First-principles data

At the r2SCAN+rVV10 level, Ag3 In8 Sr3 (space group Immm, #71) shows an enthalpy of formation of -0.42 eV per atom.
At the r2SCAN+rVV10 level, Cs1 K1 S3 U1 (space group C2/c, #15) shows an enthalpy of formation of -1.63 eV per atom.
At the r²SCAN level, PdPt3Ag2 (space group P-3m1) shows an enthalpy of formation of -0.06 eV per atom.
According to DFT-LDA, Fe2B2O5 (space group P-1) has an enthalpy of formation of -1.88 eV per atom.
At the r2SCAN+rVV10 level, bismuth triselenide (Bi2Se3) (space group C2/m, #12) shows an enthalpy of formation of -0.38 eV per atom. In the lab, Bi2Se3 (R-3m) shows a formation enthalpy of -33.9 kcal/mol (298 K, vapour pressure).
At the GGA-PBEsol level, Cs1 Ga1 H4 (space group F-43m, #216) shows an enthalpy of formation of -0.22 eV per atom.
According to r2SCAN+rVV10, Br5 Cs2 Li3 (space group C2/m, #12) has an enthalpy of formation of -1.86 eV per atom.
At the r²SCAN level, Cu1 Mo4 Pt3 (space group Amm2, #38) shows an enthalpy of formation of -0.20 eV per atom.
According to DFT-LDA, Ge3 Sb2 Se2 Te4 (space group R3m, #160) (remark: doubtful: it includes the strain energy of another functional's geometry) has an enthalpy of formation of -0.12 eV per atom.
According to PET-OMat-S (machine-learned potential), Hf1 Se8 Ta1 Zr2 (space group P2/m, #10) (remark: doubtful: it includes the strain energy of another functional's geometry) has an enthalpy of formation of -1.19 eV per atom.
According to r2SCAN+rVV10, BiInSe2 (space group C2/m) has an enthalpy of formation of -0.48 eV per atom.
According to r2SCAN+rVV10, a random substitutional alloy of ZnSnxGe1−xAs2 (x = 0.875) (space group I-42d, #122) has an enthalpy of formation of -0.24 eV per atom.
According to r2SCAN+D3(BJ), Bi2 Mg1 Te4 (space group R-3m, #166) has an enthalpy of formation of -0.48 eV per atom.
At the GGA-PBEsol level, Mo1 O6 Ti1 V1 (space group P42nm, #102) shows an enthalpy of formation of -2.47 eV per atom.
At the r²SCAN level, Mg1 Ni4 Sn5 (space group C2/m, #12) shows an enthalpy of formation of -0.11 eV per atom.
According to r²SCAN, lead disulfide (PbS2) (space group I4/mcm, #140) has an enthalpy of formation of -0.40 eV per atom.
According to r2SCAN+rVV10, C24H26Cl2CoN4O16 (space group P-1, #2) has an enthalpy of formation of -0.23 eV per atom.
According to r²SCAN, monoclinic yttrium(III) oxide (space group C2/m, #12) (without spin polarization) has an enthalpy of formation of -3.84 eV per atom. In the lab, Y2O3 (cubic, Ia-3) shows a formation enthalpy of -1905 kJ/mol (thermochemical tables).
At the PET-OMat (a learned potential that was trained on PBE), at its own relaxed structure and not DFT's level, alpha-quartz germanium oxide shows an enthalpy of formation of -1.61 eV per atom. Experiment gives GeO2 (P3121) a formation enthalpy of -132.6 kcal/mol (hexagonal).
According to r²SCAN, Cs1 Sc1 Te2 (space group R-3m, #166) has an enthalpy of formation of -1.47 eV per atom.
According to PET-OMat-S (machine-learned potential), Co1 Ge1 Y2 (space group Amm2, #38) has an enthalpy of formation of -0.55 eV per atom.
According to r2SCAN+U, Ba2 Ce1 O6 U1 (space group C2/m, #12) has an enthalpy of formation of -3.54 eV per atom.
According to AM05, Al2 As1 Ga1 In1 Sb3 (space group Cm, #8) (remark: doubtful: it includes the strain energy of another functional's geometry) has an enthalpy of formation of -0.12 eV per atom.
At the SCAN level, full-Heusler FeCo2In (remark: doubtful: it includes the strain energy of another functional's geometry) shows an enthalpy of formation of -0.01 eV per atom.
At the r²SCAN level, Ge1 La1 Zn1 (space group P63/mmc, #194) shows an enthalpy of formation of -0.81 eV per atom.
According to r²SCAN, Ga1 Ni3 Sc2 (space group P63/mmc, #194) has an enthalpy of formation of -0.60 eV per atom.
According to RPA@r2SCAN, Ge1 W1 Zr1 (space group P4/nmm, #129) has an enthalpy of formation of -0.47 eV per atom.
According to PBEsol+D3(BJ), Br6 Cs1 Sb1 Sn1 (space group P312, #149) (remark: doubtful: it includes the strain energy of another functional's geometry) has an enthalpy of formation of -1.16 eV per atom.
According to r²SCAN, Ga2 N4 Sr3 (space group Pnna, #52) has an enthalpy of formation of -0.79 eV per atom.
According to r²SCAN, a random substitutional alloy of Y3.75Er1.25Si3 (space group P63/mcm, #193) has an enthalpy of formation of -0.79 eV per atom.
At the DFT-LDA level, Br1 Cl1 H2 O2 Pb2 (space group P3m1, #156) shows an enthalpy of formation of -1.37 eV per atom.
According to DFT-LDA, pyrite-type silicon dioxide has an enthalpy of formation of -2.73 eV per atom. Experimentally, SiO2 (P3121) has a formation enthalpy of -3.147 eV/atom (298 K, Kubaschewski thermochemical tables).